Calculated properties

formula & symmetry & experiment & theory & result \\
\hline
X2-Lu2SiO5 & C2/c & bulk modulus 135 GPa & DFT (r2SCAN) & gap slope with pressure 36.8 meV/GPa; theoretical gap slope with log volume -3.91 eV; theoretical least direct gap slope with log volume -3.91 eV; hydrostatic bulk modulus 106 GPa \\
HfFeRuSi & F-43m & - & DFT (r2SCAN) & gap slope with pressure 5.3 meV/GPa; theoretical gap slope with log volume -1.24 eV; theoretical least direct gap slope with log volume -1.32 eV; hydrostatic bulk modulus 235 GPa \\
FeZrF6 & Immm & - & r2SCAN+U & gap slope with pressure -34.5 meV/GPa; theoretical gap slope with log volume 2.85 eV; theoretical least direct gap slope with log volume 2.77 eV; log moment slope with log volume 0.00; hydrostatic bulk modulus 82.7 GPa \\
ordered Ba₁.₅Sr₁.₅SbN & P6₃/mmc & - & r2SCAN+rVV10 & gap slope with pressure -50.3 meV/GPa; theoretical gap slope with log volume 2.07 eV; theoretical least direct gap slope with log volume 2.07 eV; hydrostatic bulk modulus 41.2 GPa \\
La2ZnIrO6 & P21/c & - & DFT (r2SCAN) & gap slope with pressure -6.0 meV/GPa; theoretical gap slope with log volume 1.00 eV; theoretical least direct gap slope with log volume 0.87 eV; log moment slope with log volume 0.08; hydrostatic bulk modulus 167 GPa \\
P₃BrCl₁₄ & I4/m & - & r2SCAN+rVV10 & gap slope with pressure 113 meV/GPa; theoretical gap slope with log volume -1.71 eV; hydrostatic bulk modulus 15.2 GPa \\
Ba₄AgSb₃O₁₂ & Im-3m & - & DFT (r2SCAN) & gap slope with pressure -4.7 meV/GPa; theoretical gap slope with log volume 0.60 eV; hydrostatic bulk modulus 129 GPa \\
CsY(BH4)4 & I41/a & - & DFT (r2SCAN) & gap slope with pressure -141 meV/GPa; theoretical gap slope with log volume 1.18 eV; theoretical least direct gap slope with log volume 1.10 eV; hydrostatic bulk modulus 8.3 GPa \\
BaCu4Te3 & Cmcm & - & DFT (r2SCAN) & gap slope with pressure -40.3 meV/GPa; theoretical gap slope with log volume 1.86 eV; theoretical least direct gap slope with log volume 1.86 eV; hydrostatic bulk modulus 46.3 GPa \\
ScTaNi₂Sn₂ & R3m & - & DFT (r2SCAN) & gap slope with pressure 1.0 meV/GPa; theoretical gap slope with log volume -0.14 eV; theoretical least direct gap slope with log volume -0.84 eV; hydrostatic bulk modulus 132 GPa \\
niobium dioxide & P2₁/c & NbO2 (distorted rutile (alpha), I41/a): bulk modulus 236 GPa (single crystal, ultrasonic measurements) & DFT (r2SCAN) & gap slope with pressure -9.5 meV/GPa; theoretical gap slope with log volume 1.59 eV; theoretical least direct gap slope with log volume 1.31 eV; hydrostatic bulk modulus 166 GPa \\
Ca₂Zn₂P₃ & C2/m & - & DFT (r2SCAN) & gap slope with pressure -9.3 meV/GPa; theoretical gap slope with log volume 0.64 eV; theoretical least direct gap slope with log volume 0.60 eV; hydrostatic bulk modulus 68.3 GPa \\